DFT results

monoclinic KAsSe2 in Cc; r2SCAN+rVV10 (remark: without LO-TO splitting); highest phonon wavenumber at q = 0 (without LO–TO splitting) 292 cm-1
Si2ON2 in Cmc21, Co on Si's site; r2SCAN with HSE06 band edges; no. of unpaired electrons for defect charge +1 0.00; no. of unpaired electrons for defect charge 0 5; no. of unpaired electrons for defect charge -1 4; no. of unpaired electrons for defect charge -2 3
triclinic C15H14N4O6 in P-1; r2SCAN+rVV10; energy above hull (E_hull) 439 meV atom⁻¹; cohesive energy Ec 4.85 eV atom⁻¹; density 1.61 g cm⁻³
CdTe(110)/Y2Si2O7(010) interface; r2SCAN+rVV10; work of interfacial separation 0.64 J/m2; minimum distance across the interface d_min 2.27 Å; interfacial dipole shift 2.07 eV
monoclinic PtAg3Cl2F6 in C2/m; r²SCAN; atomic volume 16.6 Å³ per atom
hexagonal Sn3Mg2O8 in P6_3mc, negative charge carriers (e⁻); HSE06 with spin–orbit coupling; thermoelectric power at 300 K and a carrier density of 1e+18 cm⁻³ -344 μV/K; thermoelectric power at 300 K and a carrier density of 1e+19 cm⁻³ -160 μV/K; thermoelectric power at 300 K and a carrier density of 1e+20 cm⁻³ -43 μV/K
rhombohedral CdBaPCl in R3m; TM; calculated VBM–CBM gap 1.42 eV
SrWO2N in P1; r²SCAN; elastic stiffness C24 -20.8 GPa; elastic stiffness C25 -0.8 GPa; elastic stiffness C26 0.9 GPa; elastic stiffness C34 8.7 GPa; elastic stiffness C35 0.6 GPa; elastic stiffness C36 -1.4 GPa
tetragonal ZnCdHg2S4 in I-42m; HSE06; calculated Eg^dir 1.37 eV; density 6.08 g cm⁻³; energy relative to competing phases 8 meV atom⁻¹
tetragonal TlMgAcH in P4/nmm; r²SCAN; plasma frequency 3.73 eV; rms electron group velocity at EF 5.60 ×10⁵ m/s; figure of merit ρ0λ 20.8 ×10⁻¹⁶ Ω m²; plasma frequency along the direction where it is lowest 3.06 eV; largest principal value of ωp 4.02 eV; ρλ product along the best axis 17.7 ×10⁻¹⁶ Ω m²
tetragonal Zn4Cu8Ba in I4/mmm; r²SCAN; imaginary part of the interband dielectric function at 3 eV 8.7; imaginary part of the interband dielectric function at 5 eV 5.1
monoclinic Ti3Zn2MgO8 in C2/m; r2SCAN+U; Mg-site Vzz -0.46 ×10²¹ V/m²; electric field gradient asymmetry η at the magnesium nucleus 0.56; modulus of the magnesium nuclear quadrupole coupling e²Qq/h 2.20 MHz; highest NQR transition frequency for Mg 0.627 MHz; Zn-site Vzz -1.20 ×10²¹ V/m²; electric field gradient asymmetry η at the zinc nucleus 0.73
monoclinic Cr3SbP4O16 in Pm; HSE06; maximum absolute local magnetic moment on Cr (atomic-sphere integration) 2.46 μ_B
trigonal AlY3Mg2 in P-3m1; HSE06; bulk elastic modulus 52 GPa
Rb8SnO6 in P63cm; r2SCAN+rVV10; n(O 2p) per atom summed over filled states 5.3; centroid of the occupied O 2p PDOS (E_VBM = 0) -1.38 eV
Cs2Pu2O7 in C2/m; r2SCAN+U; n(Cs 5p) per atom summed over filled states 5.9; centroid of the occupied Cs 5p PDOS (E_VBM = 0) -7.29 eV; n(Pu 6d) per atom summed over filled states 1.6; centroid of the occupied Pu 6d PDOS (E_VBM = 0) -3.61 eV; n(Pu 5f) per atom summed over filled states 4.7; centroid of the occupied Pu 5f PDOS (E_VBM = 0) -2.16 eV
tetragonal PaFeGe2O8 in I-4m2; r2SCAN+U; effective mass of electrons in the (001) plane 31 m₀; electron effective mass along the c axis 18 m₀
orthorhombic Sn2Co2Hf7 in Imm2; r²SCAN; DOS at the Fermi level (SOC included) 0.80 per eV per atom
orthorhombic Zn2HgCdS4 in Ama2; PBEsol+D3(BJ); conduction-band effective mass 0.10 m₀
tetragonal Al2Au2Zr in P4/nmm, (100) face, 8.1 Å thin film; r2SCAN+SOC; WF 4.57 eV
cubic SnLa3 in Pm-3m; r²SCAN; μ_La 0.18 μ_B
cubic antiperovskite Ca3NBi; GGA-PBEsol; calculated VBM–CBM gap 0.31 eV
A15 PdV3, double counting: fixed, kelvin: 600; r2SCAN+DMFT at 600 K with a fixed double counting, paramagnetic; Eg (DMFT, paramagnetic) 0.0 eV; effective mass enhancement from dynamical mean-field theory 1.33; Sommerfeld coefficient γ per formula unit from DMFT 22.8 mJ/(mol K²); largest long-lived local moment along one axis in paramagnetic DMFT 0.32 μ_B; largest single-axis instantaneous local moment from dynamical mean-field theory 1.91 μ_B; vs expt.: PdV3 (A15, Pm-3n): band gap = 0 eV (a metal, no gap)
PbO in I4/m; HSE06; calculated Eg^dir 2.39 eV; calculated Eg (with SOC) 2.04 eV; calculated smallest direct gap including spin–orbit coupling (SOC) 2.39 eV; vs expt.: PbO (P4/nmm): smallest direct gap = 2.84 eV (300 K, optical absorption); PbO (phase not stated): band gap = 2.8 eV